Values from experiment

Cs (Im-3m): Heat of ordering when the disordered bcc Cs-K solid solution with two thirds of the Cs replaced by K orders into the compound K2Cs on cooling; given as a positive magnitude, the ordered compound being lower in enthalpy (the abstract doesn't say whether the mole is of atoms or of formula units) by measurement -> value 280 cal/mol